Computed values

- CNZr$_6$ [No. 163], (0001) facet, top layer 3 Zr, then C: DFT (r2SCAN) E$_{vac}$ − E$_F$ 4.2 eV
- CdGe$_4$SSi$_4$ [No. 160]: DFT (r2SCAN) crystal density 4.13 g/cm^3, ΔE vs. competing phases 47 meV per atom, atomisation energy per atom 3.93 eV atom⁻¹
- LaCoRh2Ga4 [R-3m]: DFT (r2SCAN) V$_{zz}$(La) 4.27 ×10²¹ V/m², EFG asymmetry (La) 0.07, magnitude of the La quadrupole coupling constant 21.3 MHz, frequency of the uppermost La NQR line 4.56 MHz, V$_{zz}$(Co) -1.24 ×10²¹ V/m², EFG asymmetry (Co) 0.10
- B1 SSc, +3.6% uniaxial strain along [110]: DFT (r2SCAN) min. optical phonon freq. at Γ (imag. as negative) 295.8 1/cm
- Co3Cd2B2 [Cmmm]: DFT (PBEsol) min. optical phonon freq. at Γ (imag. as negative) 75.79 1/cm
- C$_{18}$H$_{20}$CuN$_6$O$_8$ [No. 2]: r2SCAN+rVV10 44 component of the elastic stiffness tensor in Voigt notation 14.5 GPa, 55 component of the elastic stiffness tensor in Voigt notation 16.9 GPa, 66 component of the elastic stiffness tensor in Voigt notation 7.4 GPa, 14 component of the elastic stiffness tensor in Voigt notation -7.0 GPa, 15 component of the elastic stiffness tensor in Voigt notation 3.7 GPa, 16 component of the elastic stiffness tensor in Voigt notation -6.1 GPa
- ThNi$_2$(10$\bar{1}$1) on a CaSnF$_6$(01$\bar{1}$2) substrate: r2SCAN+rVV10 (remark: this method failed a lab check: work of separation) work of separation per unit area 2.64 J m⁻²
- alpha-As2Te3 [C2/m], -0.8% biaxial strain in the (100) plane: r2SCAN+D3(BJ) strain-induced change in total energy 1.042 meV per atom, mean in-plane stress (negative in compression) -0.708 GPa
- CoPt$_5$Zn$_4$ [No. 123]: DFT (r2SCAN) imaginary part of the interband dielectric function at 3 eV 12, imaginary part of the interband dielectric function at 5 eV 6.4
- BaBiMoO$_6$ [No. 149]: PBEsol+U+SOC electronic DOS in a window of about ±0.2 eV centered on the Fermi energy 0.303 states/eV per atom
- BaAgSn2S4 [Cmcm]: r2SCAN+rVV10 N(E$_F$) 0.36 per eV per atom
- AsNNp$_2$O [No. 156]: DFT (r2SCAN) ΔH$_f$ -2.1 eV atom⁻¹
- AgH$_6$RbSi [No. 149]: DFT-LDA (remark: without LO-TO splitting) top zone-centre optical mode 1670 1/cm
- Co$_2$IrRuSi$_4$ [No. 47]: PET-OMat-S (machine-learned potential) (remark: without LO-TO splitting) top zone-centre optical mode 379 1/cm
- Au$_2$BaGeS$_4$ [No. 23]: r2SCAN and r2SCAN+rVV10 (remark: signs depend on the cell's orientation) linear electro-optic coefficient r$_{41}$ -5.68 pm/V, linear electro-optic coefficient r$_{52}$ -2.31 pm/V, linear electro-optic coefficient r$_{63}$ -1.61 pm/V
- Bi3NiO6 [P1]: r2SCAN+U+rVV10 atomic volume 15 Å³ per atom
- Ge$_{12}$Ni$_{19}$ [No. 5], at 300 K: DFT (r2SCAN) frequency ω at which the normalized cumulative κ$_L$ of 100 nm grains reaches 50% 54 1/cm, frequency ω at which the normalized cumulative κ$_L$ of 100 nm grains reaches 90% 175 1/cm
- CoGaPr [No. 62]: DFT (r2SCAN) ΔH$_f$ -0.4 eV atom⁻¹
- CrWN2 [Cm], -2.25% biaxial strain in the (001) plane, other dimensions held: DFT (PBEsol) net spin moment 0.0 μB/atom
- Au$_3$Mg$_2$Sc [No. 123]: DFT (r2SCAN) modulus of rigidity 37.0 GPa, modulus of elasticity 98.3 GPa, Poisson's coefficient ν 0.33, crystal density 10.4 g/cm^3, incompressibility K 94.6 GPa, A^U 1.2
- ScRuIrAl [F-43m]: DFT (r2SCAN) imaginary part of the interband dielectric function at 0.5 eV 59, imaginary part of the interband dielectric function at 0.75 eV 28, imaginary part of the interband dielectric function at 1 eV 15, imaginary part of the interband dielectric function at 1.25 eV 7.3, imaginary part of the interband dielectric function at 1.5 eV 10, imaginary part of the interband dielectric function at 2 eV 17
- AsGa [No. 136], +3.6% biaxial strain in the (001) plane: hybrid DFT (HSE06) min. optical phonon freq. at Γ (imag. as negative) 41.87 1/cm
- ordered In$_{0.5}$Al$_{0.5}$BN$_2$ [No. 25]: DFT (PBEsol) atomic volume 9 Å³ per atom
- alpha-B$_{12}$H$_{12}$Na$_2$: DFT (r2SCAN) atomic volume 10 Å³ per atom [observed: volume = 10.06 Å³/atom (293 K, diffraction)]